DFT results

| formula | symmetry | system | functional | remark | result | expt. |
|---|---|---|---|---|---|---|
| Ru6Al5Si | Cmmm | - | r²SCAN | - | bulk elastic modulus 232 GPa | - |
| TeO3 | Fd-3m | (111) surface | r²SCAN | may be polar | surface energy σ 1.0 J/m² | - |
| wolframite-type InVO4 | P2/c | - | HSE | - | calculated bandgap 3.0 eV | - |
| Ti6RhSb2 | P-62m | - | r²SCAN | - | zz component of the Rh electric-field-gradient tensor in its principal axis system 19.5 ×10²¹ V/m²; asymmetry parameter of the electric field gradient at Rh 0.00; zz component of the Sb electric-field-gradient tensor in its principal axis system 5.98 ×10²¹ V/m²; asymmetry parameter of the electric field gradient at Sb 0.00; Sb quadrupolar coupling constant C_Q (absolute value) 78.5 MHz; highest Sb NQR frequency 23.6 MHz | - |
| Ba2PdPt3 | R-3m | - | r²SCAN | - | lightness in the CIE L*a*b* color space 81; a* coordinate in CIELAB color space -9; b* 14; CIE 1976 a,b chroma 16 | - |
| Mg4Cd2Te5Se | P1 | - | revTPSS | doubtful: it includes the strain energy of another functional's geometry | energy of mixing ΔE_mix (reference states: Mg2CdTe3 and Mg2CdSe3, both in space group Cc) 11.70 meV atom⁻¹ | - |
| β-brass (CuZn) | Pm-3m | - | r²SCAN | - | pressure derivative of the highest mode frequency 3.4 cm-1/GPa; Grüneisen parameter of the highest-frequency mode 2.17; minimum mode Grüneisen parameter for frequencies at or above 50 cm-1 2.17; bulk modulus B 135 GPa | bulk modulus 116.1 GPa (298 K, adiabatic, from single-crystal elastic constants, ultrasonic) |
| TaNiB | P2_1/m | - | r²SCAN | - | DOS at the Fermi level 0.30 per eV per atom | - |
| Sr3PdPt8 | R-3m | - | r²SCAN | - | worst-axis ρ_0λ 31.0 ×10⁻¹⁶ Ω m² | - |
| ScGeSb | P4/nmm | - | HSE | without LO-TO splitting | highest Γ-point phonon frequency 222 cm^-1 | - |
| CaYIrGe2 | C2/m | - | r²SCAN | - | formation energy -0.9 eV per atom | - |
| BaCu5Ga2 | Immm | - | r²SCAN | - | optical absorption per unit volume of a small spherical particle in water between 400 and 700 nm 26 μm²/μm³; optical absorption per unit volume of a small spherical particle in water between 700 and 1350 nm 3.1 μm²/μm³ | - |
| Pd8NiPt | Cmmm | - | GGA-PBEsol | - | calculated bandgap 0.0 eV | - |
| tetragonal ZnGeAs2(110) covered by tetragonal AlGaAs2(100) [zincblende (110)] | - | - | r²SCAN+rVV10 | not checked against measurements | valence band lineup (film measured from the substrate) -0.36 eV; conduction band lineup (film measured from the substrate) 0.42 eV | - |
| TiCrP | Pnma | - | r²SCAN | - | occupation n_3d per Ti atom 3.0; mean energy of the filled titanium 3d states measured from the Fermi level -2.31 eV; occupation n_3d per Cr atom 5.2; mean energy of the filled chromium 3d states measured from the Fermi level -2.47 eV; occupation n_3p per P atom 3.8; mean energy of the filled phosphorus 3p states measured from the Fermi level -5.01 eV | - |
| Na3CrCl6 | P-31c | - | r²SCAN+SOC | - | orbital moment μ_L of Cr with magnetisation parallel to [1 −1 0] -0.018 Bohr magnetons | - |
| Tl2PoTe3 | C2/m | - | r²SCAN | - | magnetic moment per atom 0.0 μB/atom | - |
| ScNi3Ga2 | P6_3/mmc | - | r²SCAN | - | formation energy -0.6 eV per atom | - |
| HfxZr1−xB2 (x = 0.5) | P6/mmm | random-alloy phase | r²SCAN | - | mixing energy 1.1 meV atom⁻¹; interaction parameter Ω 0.013 eV per shared site; calculated density 8.59 g/cm3; relative volume of mixing ΔV_mix/V_Vegard 0.0 % | - |
| C9H9Br3 | P-1 | - | r²SCAN+rVV10 | - | stiffness coefficient c11 17.8 GPa; stiffness coefficient c12 3.5 GPa; stiffness coefficient c13 8.1 GPa; stiffness coefficient c22 36.0 GPa; stiffness coefficient c23 7.6 GPa; stiffness coefficient c33 27.8 GPa | - |
| gillardite (Cu3Ni(OH)6Cl2) | - | - | r²SCAN+U | - | Curie–Weiss temperature -26 K | - |
| Sc5AgGa4 | P4/mmm | - | r²SCAN | - | bulk elastic modulus 85 GPa | - |
| PbMo2O5(SeO3)2 | P-1 | - | r²SCAN+rVV10 | - | cell volume per atom 15 Å3/atom | volume 14.79 Å³/atom (200 K, diffraction) |
| Cd4ZnS4Se | R3m | (11-20) surface, 6.1 Å film | DFT-LDA | doubtful: it includes the strain energy of another functional's geometry | surface energy σ 0.5 J/m² | - |